| compound | space group | system | method | remark | result | experiment |
|---|---|---|---|---|---|---|
| orthorhombic Sn4Au3As | Cmmm | - | r2SCAN meta-GGA | - | CIELAB lightness 93; CIE a* 0.00; b* value 0.00; C* (CIELAB color) 0.00 | - |
| tetragonal Au3CoTi8 | P4/mmm | - | r2SCAN meta-GGA | - | bare plasma frequency ωpl 3.11 eV; rms electron group velocity at EF 3.57 ×10⁵ m/s; ρ0λ product 19.7 ×10⁻¹⁶ Ω m²; lowest free-carrier plasma energy 1.64 eV; maximum Drude plasma frequency 3.63 eV; ρ × λ (best axis) 14.5 ×10⁻¹⁶ Ω m² | - |
| monoclinic ordered CuInTe1.5S0.5 | C2 | - | DFT (PBEsol) | - | energy relative to the composition-weighted average of CuInS2 and CuInTe2 in their I-42d forms 16.86 meV per atom | - |
| trigonal Pu2NaCs3O9 | P-3m1 | - | r2SCAN meta-GGA | - | electron effective mass m* 4.10 mₑ | - |
| CdZn3S4 | R3m | - | DFT (PBEsol) | - | lowest zone-centre optic mode frequency (negative when imaginary) 41.45 cm^-1; average lattice thermal conductivity at 300 K 11.04 W/mK; κ_lat ⊥ c at 300 K 12.56 W/mK; average κL at 300 K (isotopically pure) 11.74 W/mK | - |
| P63/mmc Dy(0001) on Fm-3m DyH2(111) | - | - | r²SCAN+rVV10 | - | work of separation (WoS) 2.07 J/m²; minimum interfacial distance 2.23 angstrom; work function difference (Dy minus DyH2) 0.375 eV | - |
| Ga2VO4 | Imma | - | r²SCAN+U | - | vibrational free energy at 50 K 70 meV per atom; vibrational free energy at 100 K 69 meV per atom; vibrational free energy at 200 K 63 meV per atom; vibrational free energy at 298 K 49 meV per atom; vibrational free energy at 600 K -28 meV per atom; vibrational free energy at 1000 K -186 meV per atom | - |
| NiVTe2 | Pmna | gap: HSE06 | r²SCAN, with independent particles | - | film thickness required to reach an optical density of 3 at 193 nm 70 nm; n_film(193 nm) 1.76; imaginary refractive index k of the film at 193 nm 1.54 | - |
| rhombohedral CuAuBa2 | R3m | uniaxially strained by -1.2% along [1-100] | r2SCAN meta-GGA | - | average transverse strain 0.381 % | - |
| tetragonal Hf5Ta2 | I4/mmm | - | HSE06 hybrid DFT | - | lowest zone-centre optic mode frequency (negative when imaginary) 53.63 cm^-1 | - |
| cubic IrCo4Ta | F-43m | - | r2SCAN meta-GGA | - | electric field gradient (EFG) Vzz at tantalum nuclei 0.00 ×10²¹ V/m²; electric field gradient (EFG) Vzz at cobalt nuclei -4.36 ×10²¹ V/m²; asymmetry parameter of the electric field gradient at Co 0.00; magnitude of the Co quadrupole coupling constant 44.3 MHz; Co NQR frequency ν_NQR (highest line) 9.49 MHz; electric field gradient (EFG) Vzz at iridium nuclei 0.00 ×10²¹ V/m² | - |
| orthorhombic LiGeNbO5 | Pnma | - | HSE06 hybrid DFT | - | calculated VBM–CBM gap 5.26 eV | - |
| Ba(SCN)Cl·H2O | Pnma | - | r²SCAN+rVV10 | - | shear modulus 13.7 GPa; Young's modulus 35.6 GPa; Poisson's ratio ν 0.30; mass density 3.00 g/cm³; hydrostatic bulk modulus 28.2 GPa; elastic anisotropy index Aᵁ 0.51 | - |
| rhombohedral ordered Cd0.75Hg0.25S0.5Se0.5 | R3m | +0.8% equibiaxial strain in (11-20) | HSE06 hybrid DFT | - | V/N 27.6 Å³/atom | - |
| monoclinic RhLa2CaO6 | P2_1/c | - | HSE06 hybrid DFT | - | electronic dielectric constant 4.91; index of refraction 2.21; birefringence magnitude 0.032; reflectance R (hν < Eg) 0.143; high-frequency polarizability α∞ 18.4 Å³ per formula unit | - |
| tetragonal Ni4PtFeMn4 | P4mm | +0.8% equibiaxial strain in (001) | PET-OMat-S (machine-learned potential) | doubtful: it relaxed to a cell whose proportions differ from the given one's by over 8% | V/N 12.7 Å³/atom | - |
| 2L-FeCl3 | - | - | r²SCAN+rVV10 | - | reversible work of separation per unit interface area 0.191 J/m²; tangential interface stiffness (Kt) 10.3 GPa/nm; vdW gap between facing atomic planes 3.08 angstrom | - |
| Sm2Sn2O7 | Fd-3m | - | r2SCAN meta-GGA | 4f levels left out | energy above hull (E_hull) 0.0 meV per atom; mass density 7.41 g/cm³; ΔHf (incl. SOC) -2.816 eV atom⁻¹ | formation enthalpy -3059 kJ/mol (drop solution calorimetry with the oxides' enthalpies) |
| Ti3W(PO4)6 | R3 | Ti vacancy, site 3a at 0 0 0.22, in the growth that favours it most | r²SCAN with HSE06 band edges | further charges may be stable | formation energy at the VBM for charge state +4 5.98 eV; formation energy at the VBM for charge state +3 5.92 eV; formation energy at the VBM for charge state +2 7.06 eV; formation energy at the VBM for charge state +1 8.24 eV; formation energy at the VBM for charge state 0 9.67 eV; formation energy at the VBM for charge state -1 11.22 eV | - |
| monoclinic TiTeO3F2 | P2_1/m | - | r²SCAN+rVV10 | - | electric field gradient (EFG) Vzz at titanium nuclei -1.09 ×10²¹ V/m²; asymmetry parameter of the electric field gradient at Ti 0.63; magnitude of the Ti quadrupole coupling constant 6.50 MHz; Ti NQR frequency ν_NQR (highest line) 1.33 MHz | - |
| tetragonal CoSb2O4 | P4_2/m | for T = 300 K | r²SCAN+U | - | 50% quantile of the κL-weighted phonon frequency distribution for a 100 nm grain size 52 cm^-1; 90% quantile of the κL-weighted phonon frequency distribution for a 100 nm grain size 255 cm^-1 | - |
| W2Pd4CdAu | R-3m | 1 + 1 superlattice | OFR2 | doubtful: it includes the strain energy of another functional's geometry | E_form -0.02 eV atom⁻¹ | - |
| cubic Mo2NbSc | Fm-3m | - | r2SCAN meta-GGA | the magnetic order is undecided | net magnetic moment μ 0.12 μ_B/atom | - |
| tetragonal Pt5PdCo2 | I4/mmm | - | PET-OMat-S (machine-learned potential) | - | G_Hill 78.40 GPa; E_Hill 209.1 GPa; highest Gamma-point phonon wavenumber of the calculated cell 225.4 cm^-1; Hill-averaged Poisson ratio 0.333; polycrystalline longitudinal elastic wave velocity vl 4.283 km s⁻¹; polycrystalline transverse sound velocity 2.142 km s⁻¹ | - |